Computed values

Cr$_2$Rh$_6$Pd (C2/m, #12)
functional: r²SCAN
PDOS(E$_F$) of chromium 3d orbitals per eV per atom of Cr: 0.81
PDOS(E$_F$) of rhodium 4d orbitals per eV per atom of Rh: 0.90
PDOS(E$_F$) of palladium 4d orbitals per eV per atom of Pd: 0.62

NbPtNi$_2$Al$_4$ (R3m, #160)
functional: SevenNet-0 (machine-learned potential)
Voigt–Reuss–Hill shear modulus: 34.03 GPa
aggregate Young's modulus Y (VRH): 95.85 GPa
C$_{11}$: 248.9 GPa
C$_{12}$: 157.4 GPa
C$_{13}$: 143.3 GPa
C$_{33}$: 197.3 GPa

La2MgAg (P4/mmm)
functional: r²SCAN
V/N: 29.5 Å³/atom

Pb7EuTh8Cl48 (P-3)
functional: r2SCAN+rVV10
enthalpy of formation: -2.16 eV atom⁻¹

Mg$_2$ZnN$_2$ (I4/mmm, #139)
functional: HSE06 with spin–orbit coupling
σ$_{aa}$/τ at zero doping and T = 900 K: 0.0080 ×10¹⁸ per Ω m s
c-axis electrical conductivity per relaxation time σ/τ of the undoped material at 900 K: 0.0063 ×10¹⁸ per Ω m s

CaMgCo$_2$Ge$_2$ (P$\bar{3}$m1, #164)
functional: r²SCAN
nearest-neighbour bond length d(Co–Ge): 2.44 Å
nearest-neighbour bond length d(Mg–Co): 2.58 Å
nearest-neighbour bond length d(Ca–Ge): 3.11 Å

Li$_2$AlCrO$_4$ (P2/m, #10)
functional: r2SCAN+U
nearest-neighbour bond length d(Al–O): 1.91 Å
nearest-neighbour bond length d(Cr–O): 1.98 Å
nearest-neighbour bond length d(Li–O): 2.08 Å

Ba$_3$Zn$_2$Sn$_2$ (C2/m, #12), strontium dopant on a barium site (Sr$_{\mathrm{Ba}}$) (8-fold site), site fraction 1/12
functional: GGA-PBEsol
substitutional energy: 0.01 eV

Sr4CaO5 (R-3m)
functional: a hybrid's calculation of manganese's light (HSE06 ΔSCF on r2SCAN+U's structure, scaled to measurement)
Mn²⁺ photoluminescence (PL) energy: 2.128 eV

Tl2CaS2 (R-3m), scheme: MBD-FI, parts: layers
functional: the tool for HSE06 with many-body dispersion
exfoliation energy per unit area from dispersion-uncorrected HSE06: 1.4 meV/Å²

silicon-nitrogen glass (42.9 at.% Si and 57.1 at.% N), vanadium dopant on a silicon site
functional: HSE
remark: this method failed its lab check in oxides; a learned potential made the glass
standard deviation of the (+1/0) charge transition level above the VBM across sites: 0.61 eV
standard deviation of the (0/-1) charge transition level above the VBM across sites: 0.29 eV

Tl5UTe4 (C2/m, no. 12)
functional: r2SCAN+rVV10
U spin moment magnitude (with SOC): 2.42 μB

Mg3BN3 (P63/m)
functional: r²SCAN
enthalpy of formation: -1.01 eV atom⁻¹

RbLi6NpO6 (R-3m, no. 166)
functional: r2SCAN shifted to the HSE06 gap
static index of refraction (electronic only): 1.80
high-frequency dielectric constant: 3.23
589 nm refractive index: 1.83
Δn(λ → ∞): 0.059
birefringence at 589 nm: 0.063
Abbe value: 37

Pt$_4$Co$_4$Ge (I4/mmm, #139)
functional: GGA-PBEsol
enthalpy of formation: -0.13 eV atom⁻¹

RuVO2F6 (Amm2)
functional: r2SCAN+rVV10
enthalpy of formation: -2.29 eV atom⁻¹

Y$_3$RhIr$_2$ZnIn$_2$ (Amm2, #38)
functional: r²SCAN
interband contribution to ε$_2$ at 0.5 eV: 105
interband contribution to ε$_2$ at 0.75 eV: 64
interband contribution to ε$_2$ at 1 eV: 32
interband contribution to ε$_2$ at 1.25 eV: 31
interband contribution to ε$_2$ at 1.5 eV: 27
interband contribution to ε$_2$ at 2 eV: 17

monoclinic HfO2 (P21/c), Sr on Hf's site next to Ti on Hf's site
functional: PBE0
remark: the host may rearrange around Sr_Hf–Ti_Hf(0); the host may rearrange around Sr_Hf(0)
E$_b$ for Sr$_{\mathrm{Hf}}^{0}$ + Ti$_{\mathrm{Hf}}^{0}$ → (Sr$_{\mathrm{Hf}}$–Ti$_{\mathrm{Hf}}$)$^{0}$ (isolated defects minus complex): 0.85 eV

Ca(OH)$_2$/PtSeS bilayer
functional: r2SCAN+rVV10 with HSE06 band edges
conduction band offset of Ca(OH)$_2$ with respect to PtSeS: 3.50 eV

Y$_{11}$Ir$_5$O$_{28}$ (P1, #1)
functional: r²SCAN
volumetric mass density: 7.09 g/cm³

monazite-(Nd) (neodymium phosphate)
functional: RPBE
bulk modulus: 94 GPa
expt.: bulk modulus = 127 GPa (polycrystal)

RhPd3Sb2 (Ibam), 121Sb Mössbauer spectrum
functional: r²SCAN
Sb Mössbauer shift δ (w.r.t. InSb): 1.12 mm/s
quadrupole coupling eQV_zz at the Sb site: 5.89 mm/s
main component V$_{zz}$ of the EFG tensor at Sb: -13.4 ×10²¹ V/m²
EFG asymmetry parameter η at the Sb site: 0.27

Ca$_2$PdPt (Fm$\bar{3}$m, #225)
functional: r²SCAN
enthalpy of formation: -0.82 eV atom⁻¹

Ca$_2$Zn$_3$Ga$_4$Si (P$\bar{4}$m2, #115)
functional: r²SCAN
PDOS(E$_F$) of calcium 3d orbitals per eV per atom of Ca: 0.22
PDOS(E$_F$) of zinc 3d orbitals per eV per atom of Zn: 0.009
PDOS(E$_F$) of gallium 4s orbitals per eV per atom of Ga: 0.027
PDOS(E$_F$) of gallium 4p orbitals per eV per atom of Ga: 0.23
PDOS(E$_F$) of silicon 3p orbitals per eV per atom of Si: 0.15

BaPr$_2$NiO$_5$ (Immm, #71)
functional: r²SCAN
T$_{MF}$ (4f moments excluded): 249 K
Weiss temperature neglecting the 4f magnetic moments: -234 K
energy span of the magnon dispersion: 70 meV
maximum spin-wave velocity: 41 km/s

ZnPS$_3$ (P$\bar{1}$, #2), two-dimensional (2D) nanosheet, thickness 1 layer
functional: rVV10
computed E$_g$: 2.77 eV
expt.: bulk ZnPS3 (C2/m): band gap = 3.5 eV

β-BaHfP$_2$O$_8$, (0001) biaxial strain, ε = +1.5%
functional: r²SCAN
unit-cell parameter a: 5.342 Å
length of lattice vector c: 7.437 Å
volumetric mass density: 4.569 g/cm³
nearest-neighbor distance averaged over all atoms: 1.694 Å
minimum first-shell distance around P: 1.504 Å
longest P–neighbour distance in the first coordination sphere: 1.550 Å

ZrTi3Pd12 (P4/mmm)
functional: r²SCAN
reflectivity (450 nm): 57 %
reflectivity (550 nm): 68 %
reflectivity (633 nm): 66 %
reflectivity (650 nm): 65 %

Hg$_3$O$_2$Cl$_2$ (P2$_1$/c, #14)
functional: r2SCAN with spin–orbit coupling
remark: The undoped crystal's own electrons and holes change the coefficient by 10 μV/K or more up to 10¹⁹ per cm³ at 600 K and up to 10²⁰ at 900 K, and the second set's often at heavier doping and lower temperature too. Those values, of which some even have their sign reversed, hang on the gap, and on giving electrons and holes the same relaxation time. r2SCAN usually makes a gap too narrow. HSE06 gives these bands a gap of 1.29 eV
S (undoped, 300 K): -672 μV K⁻¹
S (undoped, 600 K): -353 μV K⁻¹
S (undoped, 900 K): -251 μV K⁻¹

LiBeP (P4/nmm, #129)
functional: r²SCAN
volumetric mass density: 1.99 g/cm³
ΔE vs. competing phases: -127 meV/atom
cohesive energy: 3.59 eV atom⁻¹
expt.: density = 1.98 g/cm³ (anti-PbFCl type)

C$_7$H$_{14}$Br$_2$O$_3$ (Pmn2$_1$, #31)
functional: r2SCAN+rVV10
Bader partial charge averaged over C sites: 0.40 e
Bader partial charge averaged over H sites: 0.05 e
Bader partial charge averaged over O sites: -1.13 e
Bader partial charge averaged over Br sites: -0.10 e

KCdAs (P4/nmm)
functional: an optimally tuned hybrid (PBE-based)
SR exact-exchange weight from optimal tuning: 23.0 %
Wannier spread Ω of the orbital used for tuning: 4.08 Å²